First-principles data

SiB2O5 (C222_1) by r2SCAN+rVV10 => total magnetic moment per atom 0.00 μB/atom
MoWSe4 (P-6m2) by r2SCAN+rVV10 => rms vibrational amplitude of tungsten along a single axis at T = 0 K 0.027 Å, rms vibrational amplitude of molybdenum along a single axis at T = 0 K 0.032 Å, rms vibrational amplitude of selenium along a single axis at T = 0 K 0.037 Å
ZnCaBaP2 (Cmc2_1) by r2SCAN + SOC (remark: The undoped crystal's own electrons and holes change the coefficient by 10 μV/K or more up to 10¹⁸ per cm³ at 900 K, and the second set's often at heavier doping and lower temperature too. Those values hang on the gap, and on giving electrons and holes the same relaxation time. r2SCAN usually makes a gap too narrow. HSE06 gives these bands a gap of 1.18 eV) => intrinsic Seebeck coefficient at 600 K with DOS scattering -588 μV K⁻¹, intrinsic Seebeck coefficient at 900 K with DOS scattering -416 μV K⁻¹
SrO (R3m) by r2SCANh => V/N 18.2 Å³ per atom; vs observed: SrO (Fm-3m): volume 17.19 Å³/atom (298 K, diffraction)
MgBaO2 (Cmcm), F substitutional on O, 4c site (0, 0.69, 0.25), most favorable growth conditions for this defect by r2SCAN with HSE06 band edges => E_form at the VBM (q = +1) -2.94 eV, E_form at the VBM (q = 0) 1.72 eV, E_form at the VBM (q = -1) 6.77 eV
RhMn2Ti3 (P4/mmm) by r²SCAN => Curie point Tc 460 K, magnetic ordering temperature in the mean-field approximation 574 K, TCW 574 K
Al2Ga2AgMg2 (C2/m) by r²SCAN => number of electrons in occupied 3p states per Al atom 2.4, occupied Al 3p band centre relative to EF -3.61 eV
Al2Ga2As2O9 (Pbam) by r²SCAN => lattice vibrational free energy at 50 K 77 meV per atom, lattice vibrational free energy at 100 K 76 meV per atom, lattice vibrational free energy at 200 K 69 meV per atom, lattice vibrational free energy at 298 K 55 meV per atom, lattice vibrational free energy at 600 K -21 meV per atom, lattice vibrational free energy at 1000 K -175 meV per atom
AlAgO2 (Pna2_1), at 300 kelvin by r²SCAN => 50% quantile of the κL-weighted phonon frequency distribution 56 cm^-1, 90% quantile of the κL-weighted phonon frequency distribution 412 cm^-1
BiLi3Se4 (I-42m) by HSE06 => theoretical band gap 1.41 eV
Ir2Rh9Ni (P4/mmm) by r²SCAN => largest magnetic moment from the spin density integrated over an atomic sphere 0.90 μ_B
Rb2IF5 (P-1) by r²SCAN => E_f -2.22 eV per atom
AlGaAg2Se4 (I-4), Mg substitutional on Ga, in the growth environment that most promotes this defect by r2SCAN+rVV10 with HSE06 band edges => E_form at the VBM (q = +1) 1.69 eV, E_form at the VBM (q = 0) 1.14 eV, E_form at the VBM (q = -1) 1.19 eV
C18H18N4O10S2 (P-1) by r2SCAN+rVV10 => avg. Bader vol. (C) 10.6 Å3, avg. Bader vol. (H) 4.7 Å3, avg. Bader vol. (O) 16.9 Å3, avg. Bader vol. (N) 9.4 Å3, avg. Bader vol. (S) 5.0 Å3
YbCuSb2 (P4/nmm) by r²SCAN => density of states at the Fermi level with spin-orbit coupling 1.05 per eV per atom
Sb2TeSe2 (C2/m) by r2SCAN's bands fitted to HSE06's (with spin-orbit coupling) => Eg of the adopted band structure in HSE06 with spin-orbit interaction 0.56 eV